First-principles data

[r2SCAN, harmonic, at constant volume] WCo2B4 [Immm]: constant-volume heat capacity at 298 K (r2SCAN, harmonic approximation) = 119.7 J/(mol K)
[r2SCAN, harmonic, at constant volume] PaTiTc₂ [#225]: constant-volume heat capacity at 298 K (r2SCAN, harmonic approximation) = 95.6 J/(mol K)
[r2SCAN, harmonic, at constant volume] PrNiC2 [Amm2], element: Ni: constant-volume heat capacity at 298 K (r2SCAN, harmonic approximation) = 76.8 J/(mol K)
[r2SCAN+rVV10, harmonic, at constant volume] Ag₂InGaSe₄ [#82]: constant-volume heat capacity at 298 K (r2SCAN, harmonic approximation) = 191.2 J/(mol K)
[r2SCAN, harmonic, at constant volume] Li3LaS3 [R-3]: constant-volume heat capacity at 298 K (r2SCAN, harmonic approximation) = 154.7 J/(mol K)
[r2SCAN+rVV10, harmonic, at constant volume] indium(II) oxide (InO) [#139]: constant-volume heat capacity at 298 K (r2SCAN, harmonic approximation) = 41.4 J/(mol K)
[r2SCAN, harmonic, at constant volume] Sn₅W₈O₂₂ [#176], element: Sn: constant-volume heat capacity at 298 K (r2SCAN, harmonic approximation) = 668 J/(mol K)
[r2SCAN, harmonic, at constant volume] Ti3PtC2 [P63/mmc], element: Pt, at: M: constant-volume heat capacity at 298 K (r2SCAN, harmonic approximation) = 114.0 J/(mol K)
[r2SCAN, harmonic, at constant volume] NaBa₂Y₃Ag₃Te₉ [#63]: constant-volume heat capacity at 298 K (r2SCAN, harmonic approximation) = 441 J/(mol K)
[r2SCAN, harmonic, at constant volume] AcAu₅ [#191]: constant-volume heat capacity at 298 K (r2SCAN, harmonic approximation) = 147.6 J/(mol K)
[r2SCAN, harmonic, at constant volume] TiSn₄O₁₀ [#113]: constant-volume heat capacity at 298 K (r2SCAN, harmonic approximation) = 278 J/(mol K)
[r2SCAN, harmonic, at constant volume] WO2 [P21]: constant-volume heat capacity at 298 K (r2SCAN, harmonic approximation) = 53.7 J/(mol K); vs experimental value: WO2 (P21/c): heat capacity = 56.1 J/(mol K) (298.15 K, evaluated compilation)
[r2SCAN, harmonic, at constant volume] Sc₇B₈O₃ [#164]: constant-volume heat capacity at 298 K (r2SCAN, harmonic approximation) = 310 J/(mol K)
[r2SCAN+rVV10, harmonic, at constant volume] HfGaSb [Fdd2], element: Sb: constant-volume heat capacity at 298 K (r2SCAN, harmonic approximation) = 72.3 J/(mol K)
[r2SCAN, harmonic, at constant volume] θ-TaN [P-6m2]: constant-volume heat capacity at 298 K (r2SCAN, harmonic approximation) = 37.0 J/(mol K); vs experimental value: TaN (hexagonal): heat capacity = 40.6 J/(mol K) (298 K)
[r2SCAN, harmonic, at constant volume] GaTi₃N₂ [#194]: constant-volume heat capacity at 298 K (r2SCAN, harmonic approximation) = 117.6 J/(mol K)